crystal & symmetry & system & theory & remark & result & experimental value \\
\hline
Y2Ru2O7 (yttrium ruthenate) & Fd-3m, no. 227 & -2% biaxial strain in the (001) plane & optPBE-vdW & - & density of states within about 0.4 eV of the Fermi level 0.726 states/eV per atom; spin polarisation near the Fermi level -13.38 %; largest spin moment on one atom 0.322 μB & unstrained Y2Ru2O7 (Fd-3m): ordered moment 1.36 μB (for Ru, roughly, by neutron scattering) \\
La2Rh4ZnGa3 & P-4m2, no. 115 & - & vdW-DF3-opt1 & - & density of states within about 0.4 eV of the Fermi level 0.495 states/eV per atom & - \\
Nb2WVS8 & Pmm2, no. 25 & neutral vanadium-on-Nb antisite defect (site 2 of 2), 24-atom cell & HSE06+D3(BJ) & doubtful: the cells may be in different spin or electronic states, so their differences needn't come from the stated change & density of states within about 0.4 eV of the Fermi level 0.133 states/eV per atom; net spin moment of the cell 5.637 μB & - \\
AuIn3SnSb & Pmm2, no. 25 & Sn-site Ge, 1 in 4 & r²SCAN+D3(BJ)-ATM+SOC & - & density of states within about 0.4 eV of the Fermi level 0.446 states/eV per atom & - \\
Ti4Nb4Rh & I4/mmm, no. 139 & neutral Ti-site vacancy, 27-atom cell & r²SCAN & - & density of states within about 0.4 eV of the Fermi level 1.232 states/eV per atom & - \\
Zr8Cu2AsP & P422, no. 89 & 1 + 1 superlattice & MS-B86bl & - & density of states within about 0.4 eV of the Fermi level 0.893 states/eV per atom & - \\
RhPt3Al4 & R3, no. 146 & - & r²SCAN & - & density of states within about 0.4 eV of the Fermi level 0.399 states/eV per atom & - \\
Y2Ag2MgGa2 & P1, no. 1 & Cm order & HSE03+SOC & - & density of states within about 0.4 eV of the Fermi level 0.499 states/eV per atom & - \\
Ti5SnIn2O2 & I4/mmm, no. 139 & - & LDA & - & density of states within about 0.4 eV of the Fermi level 0.851 states/eV per atom & - \\
Ta3Nb4N7 & I4/mmm, no. 139 & - & r²SCAN & - & density of states within about 0.4 eV of the Fermi level 0.416 states/eV per atom & - \\
TaMo2WTe8 & Imm2, no. 44 & - & r²SCAN+rVV10 & - & density of states within about 0.4 eV of the Fermi level 0.298 states/eV per atom & - \\
La3PdGa3Ge2 & P-62m, no. 189 & Ge-site Bi, 16.7% Bi & r²SCAN+SOC & - & density of states within about 0.4 eV of the Fermi level 0.448 states/eV per atom & - \\
ScPt2Zn3 & Cmmm, no. 65 & - & PBEsol & - & density of states within about 0.4 eV of the Fermi level 0.503 states/eV per atom & - \\
hP16-tungsten triboride & P6_3/mmc, no. 194 & - & OFR2 & - & density of states within about 0.4 eV of the Fermi level 0.090 states/eV per atom & - \\
Mg5Al9 & R-3m, no. 166 & neutral Mg self-interstitial, 56-atom cell & HISS & - & density of states within about 0.4 eV of the Fermi level 0.330 states/eV per atom & - \\
Mg3Y4Ir & P4/mmm, no. 123 & - & HSE03 & - & density of states within about 0.4 eV of the Fermi level 0.682 states/eV per atom & - \\
Ag4O3 & I41/amd & - & BEEF-vdW & - & density of states within about 0.4 eV of the Fermi level 0.442 states/eV per atom & - \\
LuPt2Si2 & P4/nmm, no. 129 & Lu-site Sc, 1 in 8 & r²SCAN+SOC & - & density of states within about 0.4 eV of the Fermi level 0.417 states/eV per atom & - \\
MgNiSi & I4/mmm & - & LDA & - & density of states within about 0.4 eV of the Fermi level 0.506 states/eV per atom & - \\
BaZnGa & P-6m2, no. 187 & - & HSE06 & - & density of states within about 0.4 eV of the Fermi level 0.592 states/eV per atom & - \\
Y8C3NS4 & R-3m, no. 166 & S-site P (site 2 of 2), 1 in 8 & PBEsol & - & density of states within about 0.4 eV of the Fermi level 0.114 states/eV per atom & - \\
FeNiCo6Al4 & Pmmm, no. 47 & 1 + 1 superlattice & LDA & - & density of states within about 0.4 eV of the Fermi level 0.755 states/eV per atom; spin polarisation near the Fermi level -30.79 %; largest spin moment on one atom 2.716 μB & - \\
Fe2Si3 & P-3m1 & - & optB86b-vdW & - & density of states within about 0.4 eV of the Fermi level 0.623 states/eV per atom & - \\
La2IrAg & P21/m & - & BEEF-vdW & - & density of states within about 0.4 eV of the Fermi level 0.778 states/eV per atom & - \\